DFT results

According to PET-OMAD-S (machine-learned potential), Mg4Ag3PtSb4 (space group P-43m) has a direction-averaged CLTE at 300 K of 17.68 ppm/K, a Grüneisen coefficient at a temperature of 300 K of 1.990, a C$_{p}$ at 300 K of 296.4 J/(mol K) and an absolute entropy at 298.15 K of 469.3 J/(mol K). According to GGA-PBEsol, rocksalt CsF has a direction-averaged CLTE at 300 K of 34.68 ppm/K, a Grüneisen coefficient at a temperature of 300 K of 1.774, a C$_{p}$ at 300 K of 51.30 J/(mol K) and an absolute entropy at 298.15 K of 92.40 J/(mol K). In the lab, it shows a linear thermal expansion coefficient of 31.7 10⁻⁶/K, a Grüneisen parameter of 1.49 (NaCl structure, 298 K, thermal expansion data), a heat capacity of 51.1 J/(mol K) (298 K) and a standard entropy of 92.8 J/(mol K) (298 K). At the r²SCAN level, chalcopyrite BeSiAs2 (space group I-42d) shows a direction-averaged CLTE at 300 K of 5.073 ppm/K, a Grüneisen coefficient at a temperature of 300 K of 0.719, a C$_{p}$ at 300 K of 81.76 J/(mol K) and an absolute entropy at 298.15 K of 89.88 J/(mol K). At the GGA-PBEsol level, rutile SnO$_{2}$ (space group P4$_{2}$/mnm, no. 136) shows a direction-averaged CLTE at 300 K of 3.732 ppm/K, a Grüneisen coefficient at a temperature of 300 K of 0.816, a C$_{p}$ at 300 K of 56.64 J/(mol K) and an absolute entropy at 298.15 K of 55.20 J/(mol K). As measured, it has a linear thermal expansion coefficient of 4 10⁻⁶/K (298 to 623 K), a Grüneisen parameter of 0.892 (rutile, 298 K, thermodynamic, from measured expansion, bulk modulus and heat capacity), a heat capacity of 53.2 J/(mol K) (298.15 K) and a standard entropy of 49.04 J/(mol K) (tetragonal, 298 K). At the DFT-LDA level, B2 CsI shows a direction-averaged CLTE at 300 K of 38.29 ppm/K, a Grüneisen coefficient at a temperature of 300 K of 2.033, a C$_{p}$ at 300 K of 53.04 J/(mol K) and an absolute entropy at 298.15 K of 117.20 J/(mol K). In experiments on it, the linear thermal expansion coefficient is 50 10⁻⁶/K (cubic, single crystal), the Grüneisen parameter is 2 (expansion), the heat capacity is 52.6 J/(mol K) (B2, 298.15 K) and the standard entropy is 123.1 J/(mol K) (298.15 K, evaluated compilation). According to r²SCAN, ZrSi (space group Fm$\bar{3}$m, no. 225) has a direction-averaged CLTE at 300 K of 7.063 ppm/K, a Grüneisen coefficient at a temperature of 300 K of 1.316, a C$_{p}$ at 300 K of 44.76 J/(mol K) and an absolute entropy at 298.15 K of 50.38 J/(mol K). In the lab, ZrSi (phase not stated) shows a linear thermal expansion coefficient of 8.3 10⁻⁶/K. At the GGA-PBEsol level, CoSn$_{2}$ (space group Fm$\bar{3}$m, no. 225) shows a direction-averaged CLTE at 300 K of 13.07 ppm/K, a Grüneisen coefficient at a temperature of 300 K of 1.998, a C$_{p}$ at 300 K of 74.67 J/(mol K) and an absolute entropy at 298.15 K of 111.63 J/(mol K). According to GGA-PBEsol, TaNbAs$_{2}$ (space group Pc, no. 7) has a direction-averaged CLTE at 300 K of 6.062 ppm/K, a Grüneisen coefficient at a temperature of 300 K of 1.480, a C$_{p}$ at 300 K of 92.64 J/(mol K) and an absolute entropy at 298.15 K of 114.68 J/(mol K). According to r²SCAN, InP has a direction-averaged CLTE at 300 K of 4.678 ppm/K, a Grüneisen coefficient at a temperature of 300 K of 0.660, a C$_{p}$ at 300 K of 45.24 J/(mol K) and an absolute entropy at 298.15 K of 63.34 J/(mol K). In experiments on InP (F-43m), the linear thermal expansion coefficient is 4.75 10⁻⁶/K (cubic, single crystal, 300 K), the Grüneisen parameter is 0.6 (high-temperature value, thermal expansion), the heat capacity is 44.6 J/(mol K) (cubic, 273 K) and the standard entropy is 59.8 J/(mol K) (298 K). According to PET-OMAD-S (machine-learned potential), antiperovskite Sr$_{3}$NSb has a direction-averaged CLTE at 300 K of 8.559 ppm/K, a Grüneisen coefficient at a temperature of 300 K of 0.862, a C$_{p}$ at 300 K of 118.05 J/(mol K) and an absolute entropy at 298.15 K of 195.60 J/(mol K). At the PET-OMAD-S (machine-learned potential) level, antiperovskite Sc$_{3}$BIn (space group Pm$\bar{3}$m, no. 221) shows a direction-averaged CLTE at 300 K of 6.361 ppm/K, a Grüneisen coefficient at a temperature of 300 K of 0.766, a C$_{p}$ at 300 K of 112.70 J/(mol K) and an absolute entropy at 298.15 K of 157.60 J/(mol K). According to r²SCAN, In$_{4}$BiSb$_{3}$ (space group P$\bar{4}$3m, no. 215) has a direction-averaged CLTE at 300 K of 5.824 ppm/K, a Grüneisen coefficient at a temperature of 300 K of 0.650, a C$_{p}$ at 300 K of 194.56 J/(mol K) and an absolute entropy at 298.15 K of 361.84 J/(mol K). According to GGA-PBEsol, SrSi2 (space group P-3m1) has a direction-averaged CLTE at 300 K of 11.43 ppm/K, a Grüneisen coefficient at a temperature of 300 K of 1.135, a C$_{p}$ at 300 K of 68.70 J/(mol K) and an absolute entropy at 298.15 K of 87.33 J/(mol K). At the r²SCAN level, GaAl$_{4}$As$_{4}$Sb (space group Imm2, no. 44) shows a direction-averaged CLTE at 300 K of 4.324 ppm/K, a Grüneisen coefficient at a temperature of 300 K of 0.594, a C$_{p}$ at 300 K of 224.0 J/(mol K) and an absolute entropy at 298.15 K of 295.7 J/(mol K). At the r²SCAN level, tetragonal SnTiO$_{3}$ shows a direction-averaged CLTE at 300 K of 10.41 ppm/K, a Grüneisen coefficient at a temperature of 300 K of 0.729, a C$_{p}$ at 300 K of 100.80 J/(mol K) and an absolute entropy at 298.15 K of 119.95 J/(mol K). According to r²SCAN, CaInPd$_{2}$ (space group P4/mmm, no. 123) has a direction-averaged CLTE at 300 K of 20.38 ppm/K, a Grüneisen coefficient at a temperature of 300 K of 2.638, a C$_{p}$ at 300 K of 102.16 J/(mol K) and an absolute entropy at 298.15 K of 170.28 J/(mol K). According to r²SCAN, CdTe (space group Cmc2$_{1}$, no. 36) has a direction-averaged CLTE at 300 K of 4.946 ppm/K, a Grüneisen coefficient at a temperature of 300 K of 0.524, a C$_{p}$ at 300 K of 48.86 J/(mol K) and an absolute entropy at 298.15 K of 95.86 J/(mol K). When CdTe (F-43m) is measured, the Grüneisen parameter is 0.52 (high-temperature value, thermal expansion), the heat capacity is 50.2 J/(mol K) (298 K, experimental value from handbooks) and the standard entropy is 100 J/(mol K) (single crystal, 298 K). When CdTe (zincblende, F-43m) is measured, the linear thermal expansion coefficient is 4.9 10⁻⁶/K (average). At the PET-OMAD-S (machine-learned potential) level, trigonal BaSi$_{2}$ (space group P$\bar{3}$m1, no. 164) shows a direction-averaged CLTE at 300 K of 7.252 ppm/K, a Grüneisen coefficient at a temperature of 300 K of 0.714, a C$_{p}$ at 300 K of 68.64 J/(mol K) and an absolute entropy at 298.15 K of 96.57 J/(mol K). In the lab, BaSi2 (Pnma) shows a linear thermal expansion coefficient of 8.2 10⁻⁶/K (293 to 923 K). According to DFT-LDA, half-Heusler LiAlGe has a direction-averaged CLTE at 300 K of 13.01 ppm/K, a Grüneisen coefficient at a temperature of 300 K of 1.188, a C$_{p}$ at 300 K of 66.15 J/(mol K) and an absolute entropy at 298.15 K of 72.12 J/(mol K). According to PET-OMAD-S (machine-learned potential), Mg$_{2}$SnGeO$_{6}$ (space group R3, no. 146) has a direction-averaged CLTE at 300 K of 8.398 ppm/K, a Grüneisen coefficient at a temperature of 300 K of 1.337, a C$_{p}$ at 300 K of 187.2 J/(mol K) and an absolute entropy at 298.15 K of 157.3 J/(mol K). According to GGA-PBEsol, CsCl-type CoGa (at 3 GPa) has a direction-averaged CLTE at 300 K of 10.81 ppm/K, a Grüneisen coefficient at a temperature of 300 K of 2.037, a C$_{p}$ at 300 K of 47.70 J/(mol K) and an absolute entropy at 298.15 K of 56.78 J/(mol K). According to GGA-PBEsol, Pd3PtAl8 (space group Pm-3m) has a direction-averaged CLTE at 300 K of 9.114 ppm/K, a Grüneisen coefficient at a temperature of 300 K of 1.522, a C$_{p}$ at 300 K of 279.6 J/(mol K) and an absolute entropy at 298.15 K of 346.2 J/(mol K). At the r²SCAN level, rock-salt AgBr (space group Fm-3m) shows a direction-averaged CLTE at 300 K of 29.89 ppm/K, a Grüneisen coefficient at a temperature of 300 K of 2.432, a C$_{p}$ at 300 K of 52.48 J/(mol K) and an absolute entropy at 298.15 K of 105.34 J/(mol K). In experiments on it, the linear thermal expansion coefficient is 33.8 10⁻⁶/K (cubic), the Grüneisen parameter is 2.05 (298 K), the heat capacity is 53.6 J/(mol K) (293 K) and the standard entropy is 25.6 cal/(mol K) (NaCl type, 298 K). According to GGA-PBEsol, wulfenite (PbMoO4) (space group I41/a) has a direction-averaged CLTE at 300 K of 15.78 ppm/K, a Grüneisen coefficient at a temperature of 300 K of 1.576, a C$_{p}$ at 300 K of 120.72 J/(mol K) and an absolute entropy at 298.15 K of 159.54 J/(mol K). As measured, it has a linear thermal expansion coefficient of 18.7 10⁻⁶/K (powder, 298 to 1173 K, high-temperature X-ray diffraction), a Grüneisen parameter of 1.362 (298 K, Hill average from single-crystal elastic constants, ultrasonic pulse), a heat capacity of 123.4 J/(mol K) (298 K) and a standard entropy of 166.1 J/(mol K) (wulfenite, 298 K). According to r²SCAN, Ga$_{3}$BN$_{2}$P$_{2}$ (space group P$\bar{4}$m2, no. 115) has a direction-averaged CLTE at 300 K of 4.286 ppm/K, a Grüneisen coefficient at a temperature of 300 K of 0.848, a C$_{p}$ at 300 K of 147.92 J/(mol K) and an absolute entropy at 298.15 K of 137.04 J/(mol K). At the PET-OMAD-S (machine-learned potential) level, GeO$_{2}$ (space group Fddd, no. 70) shows a direction-averaged CLTE at 300 K of 4.814 ppm/K, a Grüneisen coefficient at a temperature of 300 K of 0.910, a C$_{p}$ at 300 K of 53.16 J/(mol K) and an absolute entropy at 298.15 K of 45.93 J/(mol K). Measurements on GeO2 (amorphous) find a Grüneisen parameter of 0.2 (293 K). Measurements on GeO2 (amorphous, fused GeO2) find a linear thermal expansion coefficient of 7.6 10⁻⁶/K. Measurements on GeO2 (phase not stated) find a heat capacity of 52.1 J/(mol K) (298 K). Measurements on GeO2 (α, tetragonal, P42/mnm) find a standard entropy of 40 J/(mol K). At the PET-OMAD-S (machine-learned potential) level, Nb$_{6}$PdRh (space group Pm$\bar{3}$, no. 200) shows a direction-averaged CLTE at 300 K of 7.298 ppm/K, a Grüneisen coefficient at a temperature of 300 K of 1.665, a C$_{p}$ at 300 K of 194.16 J/(mol K) and an absolute entropy at 298.15 K of 293.76 J/(mol K). At the GGA-PBEsol level, HfSiO4 (space group I41/amd) shows a direction-averaged CLTE at 300 K of 2.757 ppm/K, a Grüneisen coefficient at a temperature of 300 K of 0.739, a C$_{p}$ at 300 K of 101.04 J/(mol K) and an absolute entropy at 298.15 K of 91.20 J/(mol K). Experiment gives HfSiO4 (I41/amd) a linear thermal expansion coefficient of 3.6 10⁻⁶/K (298 to 1573 K, XRD). According to r²SCAN, Ga$_{2}$AsP (space group Cm, no. 8) has a direction-averaged CLTE at 300 K of 5.200 ppm/K, a Grüneisen coefficient at a temperature of 300 K of 0.716, a C$_{p}$ at 300 K of 90.24 J/(mol K) and an absolute entropy at 298.15 K of 115.88 J/(mol K). When GaP0.5As0.5 (alloy, F-43m) is measured, the linear thermal expansion coefficient is 5.91 10⁻⁶/K (lattice constant measurements). At the PET-OMAD-S (machine-learned potential) level, L12 LaPb$_{3}$ shows a direction-averaged CLTE at 300 K of 25.49 ppm/K, a Grüneisen coefficient at a temperature of 300 K of 2.444, a C$_{p}$ at 300 K of 104.56 J/(mol K) and an absolute entropy at 298.15 K of 230.80 J/(mol K). When it is measured, the linear thermal expansion coefficient is 17.7 10⁻⁶/K (298 K, thermal expansion measured between 77 and 900 K). At the GGA-PBEsol level, CaSnO3 (space group Cmcm) shows a direction-averaged CLTE at 300 K of 9.370 ppm/K, a Grüneisen coefficient at a temperature of 300 K of 1.458, a C$_{p}$ at 300 K of 100.50 J/(mol K) and an absolute entropy at 298.15 K of 97.60 J/(mol K). Experimentally, CaSnO3 (Pnma) has a standard entropy of 83.7 J/(mol K) (298 K). According to PET-OMAD-S (machine-learned potential), B2 ZnY (space group Pm$\bar{3}$m, no. 221) has a direction-averaged CLTE at 300 K of 13.26 ppm/K, a Grüneisen coefficient at a temperature of 300 K of 1.275, a C$_{p}$ at 300 K of 49.36 J/(mol K) and an absolute entropy at 298.15 K of 84.90 J/(mol K).